DFT results

[revPBE+D3] monoclinic CoP2 [P21/c]: volume per atom = 12.4 A^3/atom
[r²SCAN] Ni4Si3 [I-43d]: volume per atom = 11.8 A^3/atom
[r2SCAN+U+rVV10] monoclinic CuPd2F6 [C2/c]: volume per atom = 13.3 A^3/atom
[r²SCAN] cubic HfIrCu4 [F-43m]: volume per atom = 13.1 A^3/atom
[SOGGA11] tetragonal PdAuZn [I4mm]: volume per atom = 15.7 A^3/atom
[r2SCANh] monoclinic CuMg23Cd7GaO32 [Cm]: volume per atom = 12.6 A^3/atom
[r2SCAN+U+rVV10] CdCl2-type CoCl2: volume per atom = 20.9 A^3/atom; vs observed: volume 21.09 Å³/atom (diffraction)
[r2SCAN+U] trigonal Cu3CoRh2O6 [P-3m1]: volume per atom = 11.1 A^3/atom
[rev-vdW-DF2] hexagonal InB3N2As2 [P-6m2]: volume per atom = 17.6 A^3/atom
[PET-OMat-S+D3(BJ) (machine-learned potential)] rhombohedral K3Cu3P2 [R-3m], at 1 GPa: volume per atom = 21.4 A^3/atom; vs observed: K3Cu3P2 (R-3m) at ambient pressure: volume 23.53 Å³/atom (diffraction)
[r2SCAN+rVV10] rhombohedral K3PuCl6 [R-3]: volume per atom = 34.0 A^3/atom
[r²SCAN] orthorhombic Cu6Zn5Al [Cmmm]: volume per atom = 12.5 A^3/atom
[GGA-PBEsol] tetragonal Ti2CoAl2 [I4mm]: volume per atom = 14.2 A^3/atom
[HSE] rhombohedral Cu3SeS [R3]: volume per atom = 16.2 A^3/atom
[r²SCAN] tetragonal MgIn3 [P4/mmm]: volume per atom = 24.5 A^3/atom
[WC] NbAg [Pm-3m]: volume per atom = 17.4 A^3/atom
[r²SCAN] monoclinic perovskite BiScO3: volume per atom = 13.8 A^3/atom; vs observed: BiScO3 (C2): volume 13.73 Å³/atom (diffraction)
[r2SCAN+rVV10] orthorhombic LaAsTe [Pnma]: volume per atom = 28.5 A^3/atom; vs observed: volume 28.05 Å³/atom (153 K, diffraction)
[r2SCAN+rVV10] PtTiF7 [P-1]: volume per atom = 13.8 A^3/atom
[r2SCAN+rVV10] corundum-type Ga2O3: volume per atom = 9.6 A^3/atom; vs observed: Ga2O3 (C2/m): volume 10.44 Å³/atom (273 K, diffraction)
[r²SCAN] cubic Laves phase YCo2: volume per atom = 15.4 A^3/atom; vs observed: volume 15.65 Å³/atom (diffraction)
[HSE03] orthorhombic ordered K0.25Rb0.75ClF [Amm2]: volume per atom = 25.1 A^3/atom
[r²SCAN] trigonal PbGe3C2 [P3m1], -0.75% biaxial strain in the (11-20) plane: volume per atom = 17.7 A^3/atom
[MS2] MgZrPdGa [F-43m]: volume per atom = 17.4 A^3/atom